Computed values

PBEsol+DMFT at 600 K, paramagnetic run on CrF2 (space group P21/c), double counting: following, kelvin: 600 finished: Eg (DMFT, paramagnetic) = 3.7 eV, largest PM-state long-lived site magnetic moment along one axis calculated with DMFT = 3.9 μB, largest single-axis instantaneous local moment from dynamical mean-field theory = 3.95 μB
a learned potential, which relaxed it where DFT didn't run on La3YTe6 (space group R-3c) finished: average atomic volume at the MLIP-relaxed geometry = 32.68 Å^3/atom, formation energy of the structure optimised solely with a machine-learnt potential = -1.743 eV atom⁻¹, energy above the hull after geometry optimization with a machine-learning force field alone = 63 meV per atom
r2SCAN+rVV10, averaged at 300 K run on RbMn2PSe (space group #107) finished: average effective mass of holes = 0.50 m0
DFT (r2SCAN) run on Mn2FeZn (space group Cmmm) finished: total magnetic moment per atom = 0.00 μ_B/atom
DFT-PBEsol run on Os (space group P63/mmc), at 6 GPa finished: electronic DOS in a window of about ±0.2 eV centered on the Fermi energy = 0.562 states/eV per atom, ⟨vF⟩ = 8.116 10⁵ m/s, intraband plasma frequency ωp (isotropic average) = 8.696 eV, intraband plasma energy for polarisation parallel to the basal plane = 8.197 eV, Drude plasma frequency for light polarized along c = 9.616 eV, directionally averaged resistivity–mean free path product = 5.446 10⁻¹⁶ Ω m²
hybrid DFT (HSE06) run on BaCuScSe3 (space group Cmcm) finished: calculated band gap = 1.44 eV
DFT (r2SCAN) run on Ti6Ni16Si7 (space group Fm-3m) finished: calculated density = 6.94 g/cc, E_hull (compound itself excluded from the hull) = -72 meV per atom, crystal binding energy relative to isolated atoms = 5.39 eV atom⁻¹, electronic DOS g(EF) = 0.58 per eV per atom
a learned potential, quasi-harmonic to first order, on a structure that the potential relaxed and DFT didn't run on BaAgP (space group #194) finished: αL (directional avg., 300 K, ML potential) = 14.0 ppm/°C, mean linear thermal expansion coefficient from 300 to 1000 K predicted by a machine-learning potential = 14.5 ppm/°C, average Grüneisen parameter at 300 K from a machine-learning potential = 1.55, thermal pressure coefficient at 300 K from a machine-learning potential = 2.41 MPa/K, lattice thermal expansion coefficient (1/a)(da/dT) at 300 K with an ML potential = 12.8 ppm/°C, MLIP-predicted axial thermal expansion coefficient αb at 300 K = 12.8 ppm/°C
DFT (r2SCAN) run on EuSiF6 (space group #148) finished: calculated density = 4.48 g/cc, E_hull (compound itself excluded from the hull) = 35 meV per atom, crystal binding energy relative to isolated atoms = 5.23 eV atom⁻¹
MS2 run on α-scandium finished: electronic DOS in a window of about ±0.2 eV centered on the Fermi energy = 1.836 states/eV per atom, ⟨vF⟩ = 2.442 10⁵ m/s
r2SCAN+U+rVV10, averaged at 300 K run on calcite-type chromium(III) borate finished: average effective mass of holes = 3.01 m0
r2SCAN+rVV10 with independent particles and r2SCAN+rVV10's gap run on K3Au3Sb2 (space group #166) finished: high-frequency dielectric constant ε∞ in the independent-particle approximation = 11.42, variation of the optical absorption onset with polarisation = 0.72 eV
DFT (r2SCAN) run on K2O3(ClO4) (space group #31) (remark: the magnetic order is undecided) finished: highest magnetic moment on any atom = 0.30 μB, magnetic polarization J = 0.07 T, ferromagnetic stabilization energy relative to the lowest competing magnetic order = 0.0 meV per magnetic atom
DFT (r2SCAN) run on YHg2 (space group #191) finished: calculated density = 11.38 g/cc, crystal binding energy relative to isolated atoms = 2.18 eV atom⁻¹, electronic DOS g(EF) = 0.52 per eV per atom
PBEsol+DMFT at 600 K run on pyrophanite (MnTiO3) (space group R-3), double counting: following, kelvin: 600 finished: minimum of the magnetic-ion character at the VBM and at the CBM (DMFT, 0 if gapless or if the gap is set by a wide band) = 2 %, mean persistent Mn moment (DMFT) = 4.8 μB
DFT (r2SCAN) run on UIn3 (space group #139) finished: calculated band gap = 0.00 eV; vs expt.: UIn3 (Pm-3m): band gap = 0 eV (a metal, no gap)